First-principles data

compound & space group & case & functional & volume [Å^3/atom] & expt. \\
\hline
intermetallic Pt2Al3 & I4/mmm & - & PET-OMat-S (machine-learned potential) & 15 & - \\
intermetallic PdPtZnIn & F-43m & - & r2SCAN & 16 & - \\
NiPt & P2/m & +2% uniaxial strain along [001] & MEAM (force field) & 13 & - \\
intermetallic MnPd3Pt & Cmcm & - & r2SCAN & 15 & - \\
V2GaC MAX phase & - & +1.2% uniaxial strain parallel to [11-20] & r2SCAN & 12 & - \\
bismuth niobate & Cmc21 & -2% uniaxial strain parallel to [010] & PET-OMat-S (machine-learned potential) & 14 & unstrained BiNbO4 (P-1): volume = 13.55 Å³/atom (diffraction) \\
intermetallic Zr3Pt2 & I4/mmm & - & r2SCAN & 19 & - \\
intermetallic Ru8Ga & I4/mmm & - & HSE06 & 13 & - \\
CdInGaSe2Te2 & C2 & -2.4% uniaxial strain parallel to [001] & PBEsol & 30 & - \\
disilicon dinitride oxide & Cc & - & r2SCAN+D3(BJ)-ATM & 11 & Si2N2O (Cmc21): volume = 11.76 Å³/atom (diffraction) \\
Hg2Be2S3Te & Cm & - & r2SCAN & 22 & - \\
ZnSn4SeTe4 & I4mm & - & HSE06 & 30 & - \\
magnesium tin nitride Mg2SnN & P63/mmc & - & r2SCAN & 17 & - \\
TaNbWRu & P4mm & - & optB88-vdW & 17 & - \\
rubidium sodium plutonium sulfide RbNaPuS3 & P21/m & - & r2SCAN+rVV10 & 27 & - \\
holmium rhodium carbide Ho8Rh5C12 & C2/m & - & r2SCAN & 14 & - \\